{"formula": "TiTaNb2C2", "sg": "P3m1", "xc": "PBEsol+DMFT", "Sommerfeld coefficient γ [mJ/(mol K²)]": 10.968}
{"formula": "orthorhombic SrNi₅Sn₂", "sg": "Immm", "xc": "DFT (r2SCAN)", "E above hull [meV/atom]": 193, "crystal binding energy relative to isolated atoms [eV atom⁻¹]": 4.02, "density of states at the Fermi energy [per eV per atom]": 0.87, "unrenormalised electronic heat capacity coefficient [mJ/(mol K²)]": 16.48, "density [g/cm³]": 7.67, "formation energy with SOC [eV atom⁻¹]": -0.073}
{"formula": "CoRh4Pt5", "sg": "Pmmm", "xc": "DFT (r2SCAN)", "E above hull [meV/atom]": 27, "crystal binding energy relative to isolated atoms [eV atom⁻¹]": 5.53, "density of states at the Fermi energy [per eV per atom]": 1.38, "unrenormalised electronic heat capacity coefficient [mJ/(mol K²)]": 32.5, "density [g/cm³]": 16.73, "formation energy with SOC [eV atom⁻¹]": -0.046}
{"formula": "CsCl-type LiTl", "xc": "PET-OMAD-S (machine-learned potential)", "average linear thermal expansion coefficient at room temperature [ppm/K]": 36.84, "Grüneisen γ(300 K)": 1.807, "isobaric heat capacity at room temperature [J/(mol K)]": 49.40, "S(298.15 K) [J/(mol K)]": 82.92}
{"formula": "rhombohedral Sc₄NiRh₂Ag", "sg": "R3̄m", "xc": "DFT (r2SCAN)", "E above hull [meV/atom]": 35, "crystal binding energy relative to isolated atoms [eV atom⁻¹]": 5.00, "density of states at the Fermi energy [per eV per atom]": 0.58, "unrenormalised electronic heat capacity coefficient [mJ/(mol K²)]": 10.96, "density [g/cm³]": 6.69}
{"formula": "C15 HfCo2", "sg": "Fd-3m", "xc": "DFT (r2SCAN)", "E above hull [meV/atom]": 22, "crystal binding energy relative to isolated atoms [eV atom⁻¹]": 5.55, "density of states at the Fermi energy [per eV per atom]": 0.43, "unrenormalised electronic heat capacity coefficient [mJ/(mol K²)]": 3.06, "density [g/cm³]": 12.04, "formation energy with SOC [eV atom⁻¹]": -0.281, "measured": "formation enthalpy = -118 kJ/mol (by direct synthesis calorimetry)"}
{"formula": "La2Mg3Ga2", "sg": "C2/m", "xc": "DFT (r2SCAN)", "E above hull [meV/atom]": 83, "crystal binding energy relative to isolated atoms [eV atom⁻¹]": 3.06, "density of states at the Fermi energy [per eV per atom]": 0.54, "unrenormalised electronic heat capacity coefficient [mJ/(mol K²)]": 8.96, "density [g/cm³]": 4.56}
{"formula": "hexagonal LaNiAs", "sg": "P6̄m2", "xc": "DFT (r2SCAN)", "E above hull [meV/atom]": 62, "crystal binding energy relative to isolated atoms [eV atom⁻¹]": 4.98, "density of states at the Fermi energy [per eV per atom]": 0.44, "unrenormalised electronic heat capacity coefficient [mJ/(mol K²)]": 3.09, "density [g/cm³]": 7.33}
{"formula": "monoclinic Pd₃Co₂In₂", "sg": "C2/m", "xc": "PBEsol+DMFT", "Sommerfeld coefficient γ [mJ/(mol K²)]": 78.33}
{"formula": "TiNb2Mo", "sg": "Fm-3m", "xc": "DFT (r2SCAN)", "E above hull [meV/atom]": 51, "crystal binding energy relative to isolated atoms [eV atom⁻¹]": 5.82, "density of states at the Fermi energy [per eV per atom]": 1.05, "unrenormalised electronic heat capacity coefficient [mJ/(mol K²)]": 9.88, "density [g/cm³]": 8.03}
{"formula": "bcc Mo", "case": "uniaxial strain ε = -1% along [110]", "xc": "PBEsol+DMFT", "Sommerfeld coefficient γ [mJ/(mol K²)]": 1.516, "measured": "unstrained Mo (Im-3m): Sommerfeld coefficient = 1.83 mJ/(mol K²) (natural isotopic composition)"}
{"formula": "monoclinic AgRhS₂", "sg": "P2₁/m", "xc": "DFT (r2SCAN)", "lattice vibrational entropy at 50 K [J/(mol K)]": 18.8, "lattice vibrational entropy at 100 K [J/(mol K)]": 42.8, "lattice vibrational entropy at 200 K [J/(mol K)]": 86.4, "lattice vibrational entropy at 298 K [J/(mol K)]": 120.0, "lattice vibrational entropy at 600 K [J/(mol K)]": 185.2, "lattice vibrational entropy at 1000 K [J/(mol K)]": 235.2}
{"formula": "NiAuIn4", "sg": "P4/mmm", "case": "(101) surface, 7.3 Å film", "xc": "PBEsol+DMFT", "Sommerfeld coefficient γ [mJ/(mol K²)]": 9.000}
{"formula": "TaNbWSi6", "sg": "Fmm2", "xc": "PBEsol+DMFT", "Sommerfeld coefficient γ [mJ/(mol K²)]": 5.652}
{"formula": "orthorhombic Ag₂SnTe₂S", "sg": "Cmc2₁", "xc": "r2SCAN+rVV10", "constant-volume heat capacity at 50 K [J/(mol K)]": 75.0, "constant-volume heat capacity at 100 K [J/(mol K)]": 114.0, "constant-volume heat capacity at 200 K [J/(mol K)]": 138.0, "constant-volume heat capacity at 298 K [J/(mol K)]": 144.0, "constant-volume heat capacity at 600 K [J/(mol K)]": 148.2, "constant-volume heat capacity at 1000 K [J/(mol K)]": 149.4}
{"formula": "orthorhombic Hf₂ZrN₄", "sg": "Cmcm", "xc": "r2SCAN, harmonic, at constant volume", "isochoric heat capacity at 298 K from r2SCAN harmonic lattice dynamics [J/(mol K)]": 132.3}
{"formula": "HfPdPt", "sg": "I4mm", "xc": "DFT (r2SCAN)", "E above hull [meV/atom]": 66, "crystal binding energy relative to isolated atoms [eV atom⁻¹]": 6.38, "density of states at the Fermi energy [per eV per atom]": 0.53, "unrenormalised electronic heat capacity coefficient [mJ/(mol K²)]": 3.75, "density [g/cm³]": 15.63, "formation energy with SOC [eV atom⁻¹]": -0.980}
{"formula": "orthorhombic Y₄Pt₃Cu", "sg": "Pmm2", "xc": "DFT (r2SCAN)", "E above hull [meV/atom]": 9, "crystal binding energy relative to isolated atoms [eV atom⁻¹]": 5.77, "density of states at the Fermi energy [per eV per atom]": 0.64, "unrenormalised electronic heat capacity coefficient [mJ/(mol K²)]": 12.16, "density [g/cm³]": 9.45, "formation energy with SOC [eV atom⁻¹]": -1.070}
{"formula": "ScNb2Pd9", "sg": "I4/mmm", "xc": "DFT (r2SCAN)", "E above hull [meV/atom]": 32, "crystal binding energy relative to isolated atoms [eV atom⁻¹]": 5.05, "density of states at the Fermi energy [per eV per atom]": 0.33, "unrenormalised electronic heat capacity coefficient [mJ/(mol K²)]": 9.2, "density [g/cm³]": 10.62}
{"formula": "cubic GaY₂Ag", "sg": "Fm3̄m", "xc": "PET-OMAD-S (machine-learned potential)", "lowest ω_opt(Γ) (< 0 if imaginary) [cm-1]": 81.11, "average linear thermal expansion coefficient at room temperature [ppm/K]": 15.47, "Grüneisen γ(300 K)": 1.740, "isobaric heat capacity at room temperature [J/(mol K)]": 99.68, "S(298.15 K) [J/(mol K)]": 175.88}
{"formula": "CsCl-type PuRu", "sg": "Pm-3m", "xc": "DFT (r2SCAN)", "E above hull [meV/atom]": 25, "crystal binding energy relative to isolated atoms [eV atom⁻¹]": 5.00, "density of states at the Fermi energy [per eV per atom]": 1.53, "unrenormalised electronic heat capacity coefficient [mJ/(mol K²)]": 7.24, "density [g/cm³]": 14.62, "formation energy with SOC [eV atom⁻¹]": -0.305, "measured": "density = 14.87 g/cm³ (CsCl type, from X-ray cell)"}
{"formula": "Tl3ThNp2Te6", "sg": "C2/m", "xc": "r2SCAN+rVV10", "E above hull [meV/atom]": 41, "crystal binding energy relative to isolated atoms [eV atom⁻¹]": 4.19, "density of states at the Fermi energy [per eV per atom]": 0.35, "unrenormalised electronic heat capacity coefficient [mJ/(mol K²)]": 9.8, "density [g/cm³]": 8.16, "formation energy with SOC [eV atom⁻¹]": -0.928}
{"formula": "tetragonal ZrPd₄Zn₂Ga", "sg": "P4/mmm", "xc": "DFT (r2SCAN)", "E above hull [meV/atom]": 86, "crystal binding energy relative to isolated atoms [eV atom⁻¹]": 4.10, "density of states at the Fermi energy [per eV per atom]": 0.45, "unrenormalised electronic heat capacity coefficient [mJ/(mol K²)]": 8.48, "density [g/cm³]": 9.76}
{"formula": "monoclinic TaNi₂Te₃", "sg": "P2₁/m", "case": "nanosheet, 1L", "xc": "PBEsol+DMFT", "Sommerfeld coefficient γ [mJ/(mol K²)]": 6.486}
{"formula": "orthorhombic BaIBr", "sg": "Pnma", "xc": "r2SCAN+rVV10", "constant-volume heat capacity at 50 K [J/(mol K)]": 48.0, "constant-volume heat capacity at 100 K [J/(mol K)]": 66.0, "constant-volume heat capacity at 200 K [J/(mol K)]": 72.6, "constant-volume heat capacity at 298 K [J/(mol K)]": 73.8, "constant-volume heat capacity at 600 K [J/(mol K)]": 74.7, "constant-volume heat capacity at 1000 K [J/(mol K)]": 74.7}
{"formula": "tetragonal Hf₅Ga₂Sb", "sg": "I4/mcm", "xc": "DFT (r2SCAN)", "E above hull [meV/atom]": 36, "crystal binding energy relative to isolated atoms [eV atom⁻¹]": 5.53, "density of states at the Fermi energy [per eV per atom]": 0.86, "unrenormalised electronic heat capacity coefficient [mJ/(mol K²)]": 16.24, "density [g/cm³]": 12, "formation energy with SOC [eV atom⁻¹]": -0.526}
{"formula": "Mg2HgCdSe4", "sg": "I-42m", "xc": "r2SCAN+rVV10, harmonic", "upper-to-lower edge frequency ratio of the lowest phonon band gap (r2SCAN, 1 if no gap)": 1.36, "zero-point energy (r2SCAN) [meV/atom]": 28.4, "r2SCAN vibrational entropy at 298 K [J/(mol K)]": 315.2}
{"formula": "Ti6WIr5", "sg": "Cmmm", "xc": "DFT (r2SCAN)", "E above hull [meV/atom]": 23, "crystal binding energy relative to isolated atoms [eV atom⁻¹]": 6.80, "density of states at the Fermi energy [per eV per atom]": 0.65, "unrenormalised electronic heat capacity coefficient [mJ/(mol K²)]": 18.4, "density [g/cm³]": 13.26, "formation energy with SOC [eV atom⁻¹]": -0.820}
{"formula": "tetragonal Pd₄Ni₄Pt", "sg": "I4/mmm", "xc": "PBEsol+DMFT", "Sommerfeld coefficient γ [mJ/(mol K²)]": 106.92}
{"formula": "TiF4", "sg": "P21/c", "xc": "r2SCAN+rVV10", "constant-volume heat capacity at 50 K [J/(mol K)]": 19.5, "constant-volume heat capacity at 100 K [J/(mol K)]": 49.5, "constant-volume heat capacity at 200 K [J/(mol K)]": 82.5, "constant-volume heat capacity at 298 K [J/(mol K)]": 99.0, "constant-volume heat capacity at 600 K [J/(mol K)]": 116.5, "constant-volume heat capacity at 1000 K [J/(mol K)]": 121.5, "measured": "TiF4 (amorphous): heat capacity = 114.27 J/(mol K) (298 K)"}
{"formula": "YbRu2P2", "sg": "I4/mmm", "xc": "DFT (r2SCAN)", "lattice vibrational entropy at 50 K [J/(mol K)]": 12.0, "lattice vibrational entropy at 100 K [J/(mol K)]": 41.5, "lattice vibrational entropy at 200 K [J/(mol K)]": 97.0, "lattice vibrational entropy at 298 K [J/(mol K)]": 139.0, "lattice vibrational entropy at 600 K [J/(mol K)]": 221.0, "lattice vibrational entropy at 1000 K [J/(mol K)]": 283.5}
{"formula": "cubic NbCd₃", "sg": "Pm3̄m", "case": "lattice fixed to that of NbIr₃", "xc": "PBEsol+DMFT", "Sommerfeld coefficient γ [mJ/(mol K²)]": 3.120}